crystal; symmetry; system; theory; remark; result; experimental value
tetragonal Pd4S (110)/monoclinic SrGeO3 (11-1) stack; -; -; r2SCAN+rVV10; this method failed a lab check: work of separation; work of interfacial separation 0.90 J/m2; -
tetragonal Tl9NaTe6; #87; H_i center; r²SCAN; in a cell of 16 atoms; "binding energy of an extra hydrogen atom to the host lattice -0.06 eV; effective volume of one added hydrogen atom 23.1 Å3"; -
rhombohedral Zn8Cd7GdAsTe7Se8; #160; -; r2SCAN+rVV10; -; calculated Eg 1.04 eV; -
U2Ru2Sn; P4/mbm; -; r2SCAN+SOC; doubtful: it includes the strain energy of another functional's geometry; formation energy from the elements -0.38 eV/atom; -
orthorhombic Zn2Sr3Si3; #63; -; r²SCAN; -; "⟨q_Bader⟩(Sr) 1.35 e; ⟨q_Bader⟩(Zn) -0.31 e; ⟨q_Bader⟩(Si) -1.14 e"; -
cubic Cr2CdTe4; #227; -; r2SCAN+rVV10; -; "ρ 6.18 g/cc; formation energy ΔEcp relative to the most competing phases 0 meV/atom; E_coh per atom 3.16 eV/atom"; -
Ag5Pb2O6; P-31m; -; r²SCAN; -; V/N 15.2 A^3/atom; volume = 15.03 Å³/atom (diffraction)
Mo3Ge–Ge (001) interface; -; -; r2SCAN with HSE06 band edges; -; "Schottky barrier height for electrons 0.667 eV; Schottky barrier height for holes -0.0142 eV"; -
orthorhombic Ag2ErHoSe4; #35; -; HSE; 4f levels left out; calculated minimum direct band gap 1.84 eV; -
orthorhombic Li8Sb2Po; #71; -; r2SCAN shifted to the HSE06 gap; -; "calculated absorption threshold measured from the band-gap energy 0.55 eV; direct optical absorption onset E_onset at 10 μm⁻¹ 2.81 eV; linear absorption coefficient (direct transitions, 589 nm) 2.9 per μm; theoretical maximum power conversion efficiency of a 0.5 μm thick solar cell from direct absorption 16.6 %"; -
(010)-oriented orthorhombic MoZrN2 surface; #62; t_film = 6.1 Å; r2SCAN+SOC; -; N(E) within ~0.2 eV of EF 0.437 states/eV per atom; -
Rb2LiUSe4; P2/m; -; r2SCAN+rVV10; -; "hull distance 44 meV/atom; E_coh per atom 3.94 eV/atom; ρ 5.20 g/cc; ΔHf (incl. SOC) -1.443 eV/atom"; -